DFT results

Crystal, Symmetry, measured, Functional, Result
AcHCl2, "P2_1/m, monoclinic", -, HSE06, calculated minimum direct energy gap 5.28 eV; calculated band gap including spin-orbit coupling 5.25 eV; calculated SOC-corrected minimum direct gap 5.27 eV
Ca2GeI6, "P-31m, trigonal", -, HSE06, calculated minimum direct energy gap 3.75 eV; calculated band gap including spin-orbit coupling 3.62 eV; calculated SOC-corrected minimum direct gap 3.62 eV
cattierite (CoS2), -, -, B3LYP, calculated minimum direct energy gap 1.67 eV
ZnInAlSe4, I-4, -, HSE06, calculated minimum direct energy gap 2.35 eV; calculated band gap including spin-orbit coupling 2.22 eV; calculated SOC-corrected minimum direct gap 2.22 eV
CsCr(PO4)2, "C2/m, monoclinic", -, HSE06, calculated minimum direct energy gap 0.41 eV
C8H18BrNO2SZn, "P-1, triclinic", -, HSE06, calculated minimum direct energy gap 5.56 eV; calculated band gap including spin-orbit coupling 5.55 eV
MgSnO3, "R3c, rhombohedral", "MgSnO3 (phase not stated): optical gap = 3.38 eV (film, direct allowed, spray-deposited from 1:1 Mg:Sn solution, annealed at 500 C, Tauc plot)", HSE06, calculated minimum direct energy gap 4.27 eV; calculated band gap including spin-orbit coupling 4.14 eV; calculated SOC-corrected minimum direct gap 4.26 eV
Li2CdSnSe4, "Pna2_1, orthorhombic", "band gap = 2.2 eV (powder, diffuse reflectance)", HSE06, calculated minimum direct energy gap 2.51 eV
Rb2Cu2Cl5, Pnma, -, HSE06, calculated minimum direct energy gap 0.50 eV; D_calc 2.67 g/cm3; energy relative to competing phases 14 meV per atom
CePaMoO6, "P-31c, trigonal", -, r²SCAN+U, calculated minimum direct energy gap 0.83 eV; calculated band gap including spin-orbit coupling 0.77 eV
KCa2LaF8, "I4/mmm, tetragonal", -, HSE06, calculated minimum direct energy gap 8.98 eV; calculated band gap including spin-orbit coupling 8.98 eV
LiSb4F13, "I-4, tetragonal", -, HSE06, calculated minimum direct energy gap 6.21 eV; calculated band gap including spin-orbit coupling 6.02 eV; calculated SOC-corrected minimum direct gap 6.15 eV